Formula	Symmetry	Case	Functional	Remark	Result	experiment
ZrTa5Nb6	Immm	-	r²SCAN	-	4d-projected local density of states at the Fermi level per eV per zirconium atom 1.33; 5d-projected local density of states at the Fermi level per eV per tantalum atom 1.12; 4d-projected local density of states at the Fermi level per eV per niobium atom 1.29	-
Sr2PtAu3Sn4	P-4m2	-	r²SCAN	-	5p orbital population per Sn atom (occupied states) 3.1; Sn 5p-band center vs. EF (occupied states) -3.15 eV	-
Sc3ZnIn3Si2	P-62m	-	PET-OMAD-S (machine-learned potential)	-	second-order elastic constant C44 40.73 GPa; VRH Poisson's ratio 0.297; longitudinal sound velocity vl (polycrystalline) 4.808 km s⁻¹; isotropic aggregate VS 2.583 km s⁻¹; elastic Debye temperature θD 320.9 K	-
YRuAl3	Pm-3m	-	r²SCAN	-	L* value 75; color coordinate a* -1; b* coordinate in CIELAB colour space 2; C*ab 2	-
RbNaMgO2	-	slab model of the (001) surface, slab thickness of about 9 Å, surface indexed in the ordered cell	HSE06	-	CBM depth below vacuum 1.36 eV	-
Nb2O(PO4)2	Cmce	-	r²SCAN	-	electron effective mass along the c axis 1.6 m0; conduction-band effective mass along a 6.6 m0; effective electron mass in the b direction 6.8 m0	-
orthorhombic Bi2SiO5	Cmc2_1	Cl_O defect, Wyckoff site 8b, x = 0.25, y = 0.49, z = 0.22	r2SCAN with HSE06 band edges	further charges may be stable	unpaired-electron count n_unp at a net charge of +1 0.00; unpaired-electron count n_unp at a net charge of 0 1	-
Ta2MoCrN4	P-6m2	-	HSE06	-	theoretical bandgap energy 0.00 eV	-
La2ZrPd9	P4/mmm	-	r²SCAN	-	N(EF) 0.22 per eV per atom	-
Ba4RhAsBr2	P2/m	-	HSE06	-	theoretical minimum direct energy gap 1.52 eV; theoretical Eg^SOC 1.20 eV	-
Ag3GaSiO5	Cc	-	r²SCAN	-	magnetic moment per atom 0.00 Bohr magnetons per atom	-
CrRh6Cu	P4/mmm	-	r²SCAN	-	normalized volume derivative of the magnetic moment, (V/M)(dM/dV) 1.89; K 240 GPa	-
TaNb6Sb	Amm2	-	r²SCAN	-	L* value 79; color coordinate a* 3; b* coordinate in CIELAB colour space 4; C*ab 5	-
HfV2Pd8	C2/m	-	r²SCAN	-	theoretical Eg^SOC 0.00 eV	-
ferroelectric LiNbO3	R3c	Cl on O's site	r2SCAN with HSE06 band edges	further charges may be stable	emission bandwidth at room temperature for hole capture by a center of charge 0 0.61 eV	-
Fr2AgAmCl6	Fm-3m	-	r2SCAN+rVV10	-	normalized first moment of the occupied Cl 3p projected density of states about the VBM -2.95 eV	-
Zn2VO(PO4)2	I4cm	-	r2SCAN+U	-	spin-spiral stabilization energy relative to the most stable collinear configuration 0.0 meV per magnetic atom; departure from collinearity between the closest mutually rotated neighbouring moments in the spiral 0.00 degrees; spin rotation per unit length along the spiral propagation direction 0 ° per nm	-
CaSn(AsO4)2	C2/m	-	r²SCAN	has imaginary modes; without LO-TO splitting	highest phonon wavenumber at q = 0 (without LO–TO splitting) 946 1/cm	-
K2PbO3	Cmc2_1	-	HSE06	-	theoretical bandgap energy 2.74 eV	-
Mn6BGe2	P-62m	neutral V_Mn defect (13-fold site), vs. pure elements, 27 atoms/cell	GGA-PBEsol	doubtful	E_form 1.03 eV	-
SrLaCuRuO6	Pc	-	r²SCAN	-	b-axis hole effective mass 0.62 m0; m*h,a 0.72 m0	-
IrSn	P21/c	-	GGA-PBEsol	-	atomic volume 17.4 Å^3/atom	IrSn (P63/mmc): volume = 19.05 Å³/atom (diffraction)
AgTe2Se3	I4/mmm	-	r2SCAN+rVV10	-	absorptive part of the interband relative permittivity at 3 eV 11; absorptive part of the interband relative permittivity at 5 eV 2.9	-
SnVO4	Cmmm	119Sn Mössbauer spectroscopy	r²SCAN	-	isomeric shift of Sn referred to CaSnO3 or SnO2 0.13 mm/s; quadrupole splitting (QS) at the Sn site -0.50 mm/s; EFG Vzz (Sn) 5.61 ×10²¹ V/m²; asymmetry parameter η of the Sn EFG tensor 0.65	-
VWB2	Imm2	-	PBEsol+DMFT	-	largest paramagnetic-state d-shell local moment at long times 0.150 Bohr magnetons; instantaneous d-shell moment (maximum over sites) 1.695 Bohr magnetons; quasiparticle mass enhancement factor m*/mb 1.114	-
Ag2AuPS4	Fmm2	holes in the valence band	HSE06 + spin-orbit coupling	-	S (900 K, doping 1e+18 cm⁻³) 738 μV/K; S (900 K, doping 1e+19 cm⁻³) 540 μV/K; S (900 K, doping 1e+20 cm⁻³) 345 μV/K; S (900 K, doping 1e+21 cm⁻³) 168 μV/K	-
stannite Ag2CdSnS4	-	-	r2SCAN+rVV10	-	distance between the nearest tin and sulfur atoms 2.42 angstrom; distance between the nearest silver and sulfur atoms 2.53 angstrom; distance between the nearest cadmium and sulfur atoms 2.55 angstrom	-
VW2B4	Immm	-	r²SCAN	-	absorptive part of the interband relative permittivity at 0.5 eV 107; absorptive part of the interband relative permittivity at 0.75 eV 96; absorptive part of the interband relative permittivity at 1 eV 56; absorptive part of the interband relative permittivity at 1.25 eV 42; absorptive part of the interband relative permittivity at 1.5 eV 31; absorptive part of the interband relative permittivity at 2 eV 19	-
CuCdAlS3	Cm	neutral Cd-on-Al antisite, 36-atom cell, from the pure elements	SevenNet-l3i5 (machine-learned potential)	-	E_form 1.59 eV	-
a-Ge–Te–Se (33 at.% Ge, 14 at.% Te and 53 at.% Se)	-	-	r2SCAN+rVV10	a learned potential made the glass	mean Born effective charge of germanium 2.33 e; mean Born effective charge of selenium -1.37 e; mean Born effective charge of tellurium -0.28 e	-
KTaVO5	C2/c	-	r2SCAN+U shifted to the HSE06 gap	-	theoretical absorption threshold measured from the band-gap energy 0.12 eV; absorption threshold for vertical transitions at α = 10 μm⁻¹ 2.56 eV; linear absorption coefficient (direct transitions, 589 nm) 0.00 per μm; ideal solar cell efficiency for a 0.5 μm thick absorber with direct absorption only 13.4 %	-
Sr11Zn4In9	Cmmm	-	r²SCAN	-	mean Sr Bader volume 21.7 Å^3; mean Zn Bader volume 29.0 Å^3; mean In Bader volume 42.6 Å^3	-